Calculated properties

crystal	symmetry	system	theory	remark	V/N [Å3/atom]	measured
Cr$_4$FeAl$_6$	Immm	-	DFT (PBEsol)	not the ground state	14	-
NaPr$_4$N$_2$I$_7$	Pna2$_1$	-	r2SCAN+rVV10	-	33	-
Ir$_3$GaSb	P4/nmm	-	DFT (r2SCAN)	-	17	-
Sr6AlGaO2	P4/mmm	P4/mmm order with 33% unlike pairs	BEEF-vdW	-	28	-
In$_2$SeS$_2$	R$\bar{3}$m	-	DFT (r2SCAN)	-	24	-
NaMgGa$_4$	Immm	-	DFT (r2SCAN)	-	19	-
RbNaTlF$_3$	P2$_1$/m	-	DFT (r2SCAN)	-	20	-
Sc$_3$Rh$_2$Sn	P4/mmm	-	DFT (r2SCAN)	-	19	-
BaLa$_2$Ga$_2$As$_4$	R$\bar{3}$m	-	DFT (r2SCAN)	-	28	-
Y4AsBiSb2	Cmmm	-3.6% biaxial strain in the (001) plane	OFR2	-	27	-
CaMg14ZnO16	P4/mmm	-	DFT (r2SCAN)	-	10	-
BeO (beryllium oxide)	P4$_2$/mnm	+2% uniaxial strain along [110]	MN15	-	7	unstrained BeO (P42/mnm): volume = 6.97 Å³/atom (diffraction)